Computed values

- AsCo3O8 in R-3m: PBEsol+DMFT Sommerfeld coefficient γ 128.8 mJ/(mol K²)
- Ag3CoSr4 in R-3m: PBEsol+DMFT (remark: not the ground state) Sommerfeld coefficient γ 68.528 mJ/(mol K²)
- SeTi3 in I-4: PBEsol+DMFT Sommerfeld coefficient γ 9.568 mJ/(mol K²)
- Co3Mo2Si4 in Imm2, (010)-oriented surface, 5.8 Å thick film: PBEsol+DMFT Sommerfeld coefficient γ 17.361 mJ/(mol K²)
- IrCo5 in P-62m, (10-10) surface, 7.5 Å film: PBEsol+DMFT Sommerfeld coefficient γ 100.26 mJ/(mol K²)
- V3Mn6AlGa2 in Immm: PBEsol+DMFT Sommerfeld coefficient γ 121.4 mJ/(mol K²)
- Ba2BiNiO6 in I4/mmm: PBEsol+DMFT Sommerfeld coefficient γ 4.09 mJ/(mol K²)
- Hf2MnRu in Fm-3m, with the lattice vectors of Ta2MnRu: PBEsol+DMFT Sommerfeld coefficient γ 15.592 mJ/(mol K²)
- B4Co3Fe in Pm, -2.25% [010] uniaxial strain, lateral dimensions fixed: PBEsol+DMFT Sommerfeld coefficient γ 28.400 mJ/(mol K²)
- HgNi in Pm-3m: PBEsol+DMFT Sommerfeld coefficient γ 4.078 mJ/(mol K²)
- CoCuPt2 in P4/mmm: PBEsol+DMFT Sommerfeld coefficient γ 48.64 mJ/(mol K²)
- B2 cobalt monosilicide (CoSi), +1% [111] uniaxial strain, lateral dimensions fixed: PBEsol+DMFT Sommerfeld coefficient γ 6.724 mJ/(mol K²) [lab value: unstrained CoSi (B20, P213): Sommerfeld coefficient = 1.1 mJ/(mol K²)]
- Hf2CrNi in P4/mmm: PBEsol+DMFT Sommerfeld coefficient γ 19.836 mJ/(mol K²)
- titanium monosilicide (TiSi) in Cmcm: PBEsol+DMFT Sommerfeld coefficient γ 1.820 mJ/(mol K²)
- PdPt2 in I4/mmm: PBEsol+DMFT Sommerfeld coefficient γ 12.552 mJ/(mol K²)
- ordered Ta0.5Nb0.5Pt2 in Cmmm: PBEsol+DMFT Sommerfeld coefficient γ 3.327 mJ/(mol K²)
- CoPtSi in F-43m, (110)-oriented surface, 3.9 Å thick film: PBEsol+DMFT Sommerfeld coefficient γ 95.31 mJ/(mol K²)
- Pt4NiAg in P4/mmm: PBEsol+DMFT Sommerfeld coefficient γ 27.570 mJ/(mol K²)
- SrPdSb, (11-20) film, about 9 Å thick (on the ordered crystal's own axes), with As for the outermost Sb: PBEsol+DMFT Sommerfeld coefficient γ 6.063 mJ/(mol K²)
- AsCoSc2 in Amm2, biaxially strained by +2.4% in the (010) plane: PBEsol+DMFT Sommerfeld coefficient γ 4.964 mJ/(mol K²)
- PdPtSe4 in P21/c, superlattice period 1 + 1: PBEsol+DMFT Sommerfeld coefficient γ 6.012 mJ/(mol K²)
- GaMn6Si3Sn2 in Cmmm, P = 16 GPa: PBEsol+DMFT Sommerfeld coefficient γ 56.80 mJ/(mol K²)
- Ni8Zn in I4/mmm: PBEsol+DMFT Sommerfeld coefficient γ 113.31 mJ/(mol K²)
- CrNZr in P4/nmm: PBEsol+DMFT Sommerfeld coefficient γ 5.964 mJ/(mol K²)
- perovskite LaNiO3 in R-3c, biaxially strained by +3% in the (0001) plane: PBEsol+DMFT Sommerfeld coefficient γ 10.970 mJ/(mol K²) [lab value: LaNiO3 (R-3c): Sommerfeld coefficient = 11.7 mJ/(mol K²) (on a single crystal)]
- zinc-blende cobalt mononitride (CoN), P = 9 GPa: PBEsol+DMFT Sommerfeld coefficient γ 4.766 mJ/(mol K²)
- CuNb6P2 in P-62m: PBEsol+DMFT Sommerfeld coefficient γ 21.258 mJ/(mol K²)
- RhNiP in P4/nmm, (100) surface, 3.5 Å film: PBEsol+DMFT Sommerfeld coefficient γ 2.532 mJ/(mol K²)
- Mg2RhSr in R3m, (11-20)-oriented surface, 6.9 Å thick film: PBEsol+DMFT Sommerfeld coefficient γ 6.332 mJ/(mol K²)
- CoGeZr in P4/nmm, (001)-oriented surface, 12.8 Å thick film: PBEsol+DMFT Sommerfeld coefficient γ 9.057 mJ/(mol K²)
- Co2Sc in Fd-3m: PBEsol+DMFT Sommerfeld coefficient γ 9.924 mJ/(mol K²) [lab value: Sommerfeld coefficient = 18.39 mJ/(mol K²) (zero field, at 0 K, low-temperature heat capacity)]
- Ca2FeP2Ru3Si2 in C2: PBEsol+DMFT Sommerfeld coefficient γ 16.50 mJ/(mol K²)